Calculated properties

SrI2·H2O (Pnma) was studied in DFT-r2SCAN, where its Pugh's ratio B/G equals 1.66, its longitudinal sound velocity vL equals 2.50 km/s, its transverse wave speed cT equals 1.45 km/s, its average elastic wave velocity vm equals 1.61 km/s, its θ_Debye equals 166 K and its minimum lattice contribution to the thermal conductivity equals 0.36 W/mK. BaNbO3 (P63/mmc) was studied in DFT-r2SCAN, where its Pugh's ratio B/G equals 2.10, its longitudinal sound velocity vL equals 5.83 km/s, its transverse wave speed cT equals 3.15 km/s, its average elastic wave velocity vm equals 3.51 km/s, its θ_Debye equals 429 K and its minimum lattice contribution to the thermal conductivity equals 1.1 W/mK. Within r2SCAN+rVV10, C8H8Br4 (P21/c) is found to have a Pugh's ratio B/G of 1.60, a longitudinal sound velocity vL of 2.91 km/s, a transverse wave speed cT of 1.70 km/s, an average elastic wave velocity vm of 1.89 km/s, a θ_Debye of 239 K and a minimum lattice contribution to the thermal conductivity of 0.64 W/mK. Within DFT-r2SCAN, InNaS2 (R-3m) is found to have a Pugh's ratio B/G of 1.61, a longitudinal sound velocity vL of 4.93 km/s, a transverse wave speed cT of 2.87 km/s, an average elastic wave velocity vm of 3.19 km/s, a θ_Debye of 344 K and a minimum lattice contribution to the thermal conductivity of 0.78 W/mK. Within DFT-r2SCAN, IrCoTi4 (P4/mmm) (remark: metallic, and in good metals electrons carry most of the heat) is found to have a Pugh's ratio B/G of 1.79, a longitudinal sound velocity vL of 5.89 km/s, a transverse wave speed cT of 3.33 km/s, an average elastic wave velocity vm of 3.70 km/s, a θ_Debye of 449 K and a minimum lattice contribution to the thermal conductivity of 1.2 W/mK. Within DFT-r2SCAN, Ti3Er2Si4 (P41212) (remark: metallic, and in good metals electrons carry most of the heat) is found to have a Pugh's ratio B/G of 1.40, a longitudinal sound velocity vL of 6.19 km/s, a transverse wave speed cT of 3.74 km/s, an average elastic wave velocity vm of 4.14 km/s, a θ_Debye of 474 K and a minimum lattice contribution to the thermal conductivity of 1.1 W/mK. Within DFT-r2SCAN, AlCa4Si3 (Pmm2) (remark: metallic, and in good metals electrons carry most of the heat) is found to have a Pugh's ratio B/G of 1.31, a longitudinal sound velocity vL of 6.76 km/s, a transverse wave speed cT of 4.16 km/s, an average elastic wave velocity vm of 4.59 km/s, a θ_Debye of 468 K and a minimum lattice contribution to the thermal conductivity of 0.98 W/mK. Bi2MgRhO6 (P21/c) was studied in DFT-r2SCAN, where its Pugh's ratio B/G equals 1.66, its longitudinal sound velocity vL equals 4.74 km/s, its transverse wave speed cT equals 2.74 km/s, its average elastic wave velocity vm equals 3.04 km/s, its θ_Debye equals 393 K and its minimum lattice contribution to the thermal conductivity equals 1.1 W/mK. SrNa3B5O10 (P-1) was studied in DFT-r2SCAN, where its Pugh's ratio B/G equals 2.45, its longitudinal sound velocity vL equals 5.58 km/s, its transverse wave speed cT equals 2.87 km/s, its average elastic wave velocity vm equals 3.21 km/s, its θ_Debye equals 422 K and its minimum lattice contribution to the thermal conductivity equals 1.2 W/mK. Measurements on NiS (P63/mmc) find a Debye temperature of 373 K (calorimetric, low-temperature heat capacity). Within DFT-r2SCAN, α-NiS (P63/mmc) is found to have a Pugh's ratio B/G of 2.21, a longitudinal sound velocity vL of 5.81 km/s, a transverse wave speed cT of 3.09 km/s, an average elastic wave velocity vm of 3.45 km/s, a θ_Debye of 426 K and a minimum lattice contribution to the thermal conductivity of 1.1 W/mK. Within DFT-r2SCAN, GaPtO4 (I41md) is found to have a Pugh's ratio B/G of 2.55, a longitudinal sound velocity vL of 6.37 km/s, a transverse wave speed cT of 3.24 km/s, an average elastic wave velocity vm of 3.63 km/s, a θ_Debye of 494 K and a minimum lattice contribution to the thermal conductivity of 1.5 W/mK. KNaPtP2 (Cmcm) was studied in DFT-r2SCAN, where its Pugh's ratio B/G equals 2.03, its longitudinal sound velocity vL equals 3.42 km/s, its transverse wave speed cT equals 1.87 km/s, its average elastic wave velocity vm equals 2.08 km/s, its θ_Debye equals 218 K and its minimum lattice contribution to the thermal conductivity equals 0.49 W/mK.